Simulation summary

crystal & symmetry & case & method & volume [Å3/atom] & experiment \\
\hline
TiPd2Au6 & C2/m, no. 12 & - & r²SCAN & 16.6 & - \\
chalcopyrite silver aluminum selenide & I-42d, no. 122 & +1% biaxial strain in the (001) plane & AM05 & 24.4 & unstrained AgAlSe2 (I-42d): volume 23.83 Å³/atom (diffraction) \\
Cr2RuPt & Pmmm, no. 47 & - & GGA-PBEsol & 12.7 & - \\
Sr2Cd2SbAsF2 & P4mm, no. 99 & - & r2SCAN+rVV10 & 22.0 & - \\
BaAg2O2 & I41/amd & - & GGA-PBEsol & 18.2 & - \\
SrSc2Pt9 & R-3m & - & r²SCAN & 18.0 & - \\
Zr8C4N & P-4m2, no. 115 & - & SevenNet-l3i5 (machine-learned potential) & 16.0 & - \\
GeSi7C2 & Imm2, no. 44 & at 3 GPa & GGA-PBEsol & 14.0 & - \\
LaSiAs3 & Pna21 & - & r²SCAN & 24.4 & LaSiAs3 (Pbca): volume 23.89 Å³/atom (diffraction) \\
HfTiCN & Pmn21, no. 31 & - & BEEF-vdW & 11.7 & - \\
Ac6AsS5 & P-3m1, no. 164 & - & r²SCAN & 29.2 & - \\
Mn2Co3Ga & Cmmm, no. 65 & - & r²SCAN & 11.8 & - \\
ZnSi64 & P-43m & - & r²SCAN & 20.0 & - \\
MgRuAs & P-62m, no. 189 & - & MACE-MPA-0 (machine-learned potential) & 15.9 & - \\
PtWCl6 & P-1 & - & r2SCAN+rVV10 & 23.9 & - \\
ZrTiGe2O8 & Immm, no. 71 & - & rigid-ion Morse (force field) & 10.5 & - \\
CoP3O9 & Pccn & - & r2SCAN+U & 12.5 & - \\
Y2Ir4Ga3Al & P-4m2 & - & r²SCAN & 17.9 & - \\
CaLa2Pd & Pnma & - & r²SCAN & 32.2 & - \\
Hf2TiS6 & P-31m, no. 162 & - & LDA & 19.5 & - \\
SrMgHfPt2 & I-4m2, no. 119 & - & r2SCAN+SOC & 22.3 & - \\
InBi2 & P21/m, no. 11 & - & r2SCAN+rVV10 & 31.9 & - \\
Sc2VRu5Si2 & P4/mbm, no. 127 & - & r²SCAN & 14.7 & - \\
Cd3Sn2S3Te2 & R3m, no. 160 & - & PET-OMAD-S (machine-learned potential) & 24.0 & - \\